{"formula": "TiMoSe₂Te₂", "sg": "C2/m", "xc": "vdW-DF2", "volume per atom [A^3/atom]": 27.4}
{"formula": "Sc₂Cr₃Ge₄", "sg": "P2₁/c", "xc": "r²SCAN", "volume per atom [A^3/atom]": 16.5}
{"formula": "ordered Y₂NBr₁.₅Cl₁.₅", "sg": "Cm", "xc": "GGA-PBEsol", "volume per atom [A^3/atom]": 24.2}
{"formula": "ordered Zn₀.₅Hg₀.₅Se₀.₂₅S₀.₅Te₀.₂₅", "sg": "Pm", "xc": "N12", "volume per atom [A^3/atom]": 25.4}
{"formula": "GaTeSe₂", "sg": "P1", "xc": "r²SCAN+rVV10", "volume per atom [A^3/atom]": 29.8}
{"formula": "La4Pt2I3", "sg": "P-3m1", "xc": "r²SCAN+rVV10", "volume per atom [A^3/atom]": 34.0}
{"formula": "PbSnSTe", "sg": "C2/m", "xc": "r²SCAN", "volume per atom [A^3/atom]": 29.3}
{"formula": "MoAlN2", "sg": "P3m1", "xc": "DFT-LDA", "volume per atom [A^3/atom]": 10.9}
{"formula": "RbKP3", "sg": "Fmmm", "xc": "r²SCAN+rVV10", "volume per atom [A^3/atom]": 29.7}
{"formula": "ZrAgZn₆", "sg": "P4/mmm", "xc": "GGA-PBEsol", "volume per atom [A^3/atom]": 15.3}
{"formula": "K₃InH₂F₄", "sg": "C2/m", "xc": "HSE", "volume per atom [A^3/atom]": 18.4}
{"formula": "Fe₇GaAl₄", "sg": "P3̄m1", "xc": "r²SCAN", "volume per atom [A^3/atom]": 12.6}
{"formula": "Sc1.5In0.5Si2O7", "sg": "C2/m", "case": "random alloy", "xc": "r²SCAN", "volume per atom [A^3/atom]": 11.6}
{"formula": "ordered Zr₀.₅Ti₀.₅B₂", "sg": "P6/mmm", "xc": "r²SCAN", "volume per atom [A^3/atom]": 9.4}
{"formula": "Ag₂ZnPtS₄", "sg": "P1", "xc": "r²SCAN+rVV10", "volume per atom [A^3/atom]": 19.3}
{"formula": "Fe", "sg": "Cmcm", "xc": "r²SCAN", "volume per atom [A^3/atom]": 12.2, "measured": "Fe (Im-3m): volume 11.70 Å³/atom (8 K, diffraction)"}
{"formula": "Tl₄SrCl₆", "sg": "R3̄c", "xc": "r²SCAN+rVV10", "volume per atom [A^3/atom]": 30.8}
{"formula": "Mg2TiAl", "sg": "P4/mmm", "xc": "rSCAN", "volume per atom [A^3/atom]": 18.2}
{"formula": "PdCu4", "sg": "I4/m", "case": "+0.75% uniaxial strain along [001]", "xc": "MEAM (force field)", "volume per atom [A^3/atom]": 12.0, "measured": "unstrained PdCu4 (P42/m): volume 12.44 Å³/atom (diffraction)"}
{"formula": "ordered Ba₃Mg₀.₅Zn₀.₅S₄", "sg": "R32", "xc": "r²SCAN", "volume per atom [A^3/atom]": 29.7}
{"formula": "AgNb₄O₉(AsO₄)", "sg": "Cmcm", "xc": "r²SCAN", "volume per atom [A^3/atom]": 14.4}
{"formula": "TiWMn", "sg": "I4mm", "case": "+2% biaxial strain in the (110) plane", "xc": "mBEEF", "volume per atom [A^3/atom]": 14.1}
{"formula": "Li2B3O4N", "sg": "I-4m2", "xc": "r²SCAN", "volume per atom [A^3/atom]": 6.8}
{"formula": "Ba₃CuSn₃", "sg": "C2/m", "xc": "r²SCAN", "volume per atom [A^3/atom]": 35.6}
{"formula": "MgO", "sg": "P6₃mc", "xc": "rigid-ion Morse (force field)", "volume per atom [A^3/atom]": 12.1, "measured": "MgO (Fm-3m): volume 9.31 Å³/atom (296 K, diffraction)"}
{"formula": "NbZn₂", "sg": "I4/mmm", "xc": "HSE03", "volume per atom [A^3/atom]": 15.5, "measured": "NbZn2 (P63/mmc): volume 15.02 Å³/atom (diffraction)"}
{"formula": "KAsN₂", "sg": "Fd3̄m", "xc": "PET-OMAD-S (machine-learned potential)", "volume per atom [A^3/atom]": 16.9}
{"formula": "Y₂MnFeO₆", "sg": "P2₁/c", "xc": "r²SCAN+U", "volume per atom [A^3/atom]": 11.3}
{"formula": "CuAgZn₆", "sg": "P6̄m2", "xc": "r²SCAN", "volume per atom [A^3/atom]": 14.0}
{"formula": "TlP2IO8", "sg": "C2/m", "xc": "r²SCAN", "volume per atom [A^3/atom]": 15.6}
{"formula": "Mg₅Rh₂AgIn₂", "sg": "P4/mbm", "xc": "r²SCAN", "volume per atom [A^3/atom]": 18.8}
{"formula": "MgBeSi2P4", "sg": "I-4", "xc": "r²SCAN", "volume per atom [A^3/atom]": 18.8}